Simulation summary

Crystal, Symmetry, System, Method, Remark, Result, expt.
MnHf4(PO4)6, R-3, -, r2SCAN+U, without LO-TO splitting, top zone-centre optical mode 1260 cm⁻¹, -
Y8Ge5S, No. 82, -, DFT-r2SCAN, -, EFG Vzz (S) 3.29 ×10²¹ V/m²; electric field gradient asymmetry η at the sulfur nucleus 0.00; magnitude of the S quadrupole coupling constant 5.53 MHz; S NQR frequency ν_NQR (highest line) 2.76 MHz, -
ordered Li2Ge0.5Si0.5O3, No. 5, -, DFT-r2SCAN, -, average Bader volume of Li 2.8 Å3; average Bader volume of Ge 6.0 Å3; average Bader volume of Si 2.6 Å3; average Bader volume of O 12.6 Å3, -
barium carbonate, No. 59, -, DFT-r2SCAN, -, EFG Vzz (Ba) 11.1 ×10²¹ V/m²; electric field gradient asymmetry η at the barium nucleus 0.55; magnitude of the Ba quadrupole coupling constant 63.3 MHz; Ba NQR frequency ν_NQR (highest line) 33.2 MHz; EFG Vzz (C) 2.92 ×10²¹ V/m²; electric field gradient asymmetry η at the carbon nucleus 0.02, "BaCO3 (Pnma): field gradient asymmetry 0.33 (for Ba, by nuclear magnetic resonance), quadrupole coupling 17.4 MHz (for Ba, for ¹³⁷Ba, by nuclear magnetic resonance)"
CuIn2PS2, I-4m2, -, HSE06 + SOC, -, "S (undoped, τ ∝ 1/DOS, 600 K) -806 μV/K; S (undoped, τ ∝ 1/DOS, 900 K) -525 μV/K", -
Ti2MoSi2, P4/mbm, -, DFT-r2SCAN, -, bare intraband plasma frequency ħω_p 2.67 eV; first (lowest) plasmon energy 19.85 eV; solar absorptance of an opaque sample 44 %; visible transmittance T_vis at a film thickness of 10 nm 20 %; hyperbolic bandwidth 0.00 eV; mean imaginary dielectric constant ε₂ due to interband transitions at wavelengths of 800 to 2500 nm 41, -
Rh3Zn2Sb, No. 164, -0.8% uniaxial strain parallel to [11-20], mBEEF, -, mean density of states in a window of roughly ±0.2 eV centred on EF 0.427 states/eV per atom, -
murdochite-type Ni6MnO8, No. 225, -, r2SCAN+U with independent particles and r2SCAN+U's gap, -, IPA optical dielectric constant 5.53; linear absorption coefficient at a wavelength of 589 nm 0.00 per μm; photovoltaic efficiency limit for an absorber thickness of 50 nm 3.0 %, -
Sc4As3S, No. 65, -, PET-MAD-S 1.6 (machine-learned potential), -, wavenumber of the lowest-lying optical phonon at the Brillouin zone centre (negative if imaginary) 102.0 cm⁻¹, -
Cd4Be3Si3O12S, No. 218, -, DFT-r2SCAN, -, hull distance 0.0 meV/atom; cohesive energy per atom 5.32 eV/atom; ρ 4.30 g/cm^3, -
Sr2PtCu3, No. 25, -, DFT-r2SCAN, -, bare intraband plasma frequency ħω_p 4.37 eV; lowest bare plasma energy over all polarisations 3.73 eV; first (lowest) plasmon energy 7.23 eV; solar absorptance of an opaque sample 47 %; visible transmittance T_vis at a film thickness of 10 nm 37 %; hyperbolic bandwidth 0.00 eV, -
In2Sn2Te5, No. 12, -, r2SCAN+rVV10, -, single-crystal elastic constant C11 43.2 GPa; single-crystal elastic constant C12 22.5 GPa; single-crystal elastic constant C13 23.4 GPa; single-crystal elastic constant C22 50.3 GPa; single-crystal elastic constant C23 16.7 GPa; single-crystal elastic constant C33 39.6 GPa, -
Hf3TeBr7, No. 8, -, r2SCAN+rVV10, -, net magnetic moment μ 0.0 μB/atom, -
Zr6NiSn2, No. 189, -, DFT-r2SCAN, -, absorption cross section per unit volume of a small sphere in water from 400 to 700 nm 16 μm²/μm³; absorption cross section per unit volume of a small sphere in water from 700 to 1350 nm 5.1 μm²/μm³, -
Pm-3n Nb3Sn(100) on Pm-3m ZrRu(100), -, -, r2SCAN+rVV10, -, separation work 4.43 J/m2; minimum distance across the interface d_min 2.38 angstrom; contact potential difference Φ(Nb3Sn) − Φ(ZrRu) -0.34 eV, -
Fe2Co3Ni, No. 65, -, DFT-r2SCAN, -, first-neighbor distance r(Fe–Co) 2.42 angstrom; first-neighbor distance r(Co–Ni) 2.44 angstrom, -